Computed values

Compound; Space group; Case; Theory; Remark; Result; measured
Ag2 Ge1 Te4 Zn1; #82; temperature: 300; HSE06; -; "lattice thermal conductivity in its best direction at 300 K by the Boltzmann equation in HSE06 1.61 W/(m K); mean lattice thermal conductivity with one isotope of each element at 300 K by the Boltzmann equation in HSE06 1.59 W/(m K); share of the heat-carrying phonons' scattering that is by four-phonon collisions at 300 K by the Boltzmann equation in HSE06 21.7 %; free path beyond which half of the heat is carried at 300 K by the Boltzmann equation in HSE06 84.7 nm; lattice thermal conductivity along a at 300 K by the Boltzmann equation in HSE06 1.56 W/(m K); lattice thermal conductivity along b at 300 K by the Boltzmann equation in HSE06 1.56 W/(m K)"; -
Ba1 Ga12 Rh6; #166; -; r²SCAN; -; "reflectance (450 nm) 49 %; reflectance (550 nm) 49 %; reflectance (633 nm) 54 %; reflectance (650 nm) 55 %"; -
La2 Ni4 P1 Si3; #99; -; r²SCAN; -; "field gradient Vzz (P) 5.08 ×10²¹ V/m²; field gradient's asymmetry (P) 0.00"; -
K1 O7 P2 V1; #14; -; r²SCAN+U; -; mean electron effective mass 10.00 electron masses; -
Ga12 Hf1 Y3; #123; -; r²SCAN; -; "reflectance (450 nm) 69 %; reflectance (550 nm) 67 %; reflectance (633 nm) 68 %; reflectance (650 nm) 68 %"; -
Ag3 F1; #11; -; r²SCAN; -; bulk modulus 90 GPa; -
Li1 Nd1 O2; #14; -; r²SCAN; -; electronic permittivity by r2SCAN 4.10; -
As3 Au1 Ca2 Zn2; #194; -; r²SCAN; -; "states at the Fermi level per eV per atom of its element (Ca 3d) 0.018; states at the Fermi level per eV per atom of its element (Au 5d) 0.019; states at the Fermi level per eV per atom of its element (Zn 3d) 0.00; states at the Fermi level per eV per atom of its element (As 4s) 0.006; states at the Fermi level per eV per atom of its element (As 4p) 0.024"; -
La2Au4Zn3Al; P-4m2; -; r²SCAN; -; "shear modulus 13.8 GPa; Young's modulus 39.6 GPa; Poisson ratio 0.43; density 10.3 g/cm³; hydrostatic bulk modulus 96.8 GPa; universal anisotropy index 7.5"; -
Pt1 Te1; #131; -; r²SCAN+rVV10; -; bulk modulus 99 GPa; -
Cr1 K1 O6 Te1; #149; -; r²SCAN; -; mean spins with what they induce (Cr) 1 μB; -
CuMoSbO6; P42nm; -; r²SCAN+U; -; "effective density of valence states at 300 K 5.1e+20 per cm³; distance to the next valence band of its spin 0.00 eV; distance to the valence top of the other spin 0.60 eV"; -
Ho3 Tl1; #221; -; r²SCAN; 4f moments left out; net magnetic moment 0.41 μB per atom; -
Sr(VO)2(PO4)2·4H2O; Cc; -; r²SCAN+U; -; volume 9.5 Å³ per atom; volume = 9.52 Å³/atom (diffraction)
La3 Mg4 Y1; #123; -; SevenNet-l3i5 (machine-learned potential); -; lowest optical phonon at the zone centre (negative if imaginary) 40.86 cm⁻¹; -
MgTe/Zn0.5Cd0.5Te on CdTe(001); -; -; HSE06 with spin–orbit coupling; -; "electron barrier from the first layer into the second -0.807 eV; hole barrier from the first layer into the second -0.790 eV; calculated first layer's gap 2.935 eV; calculated second layer's gap 1.338 eV"; -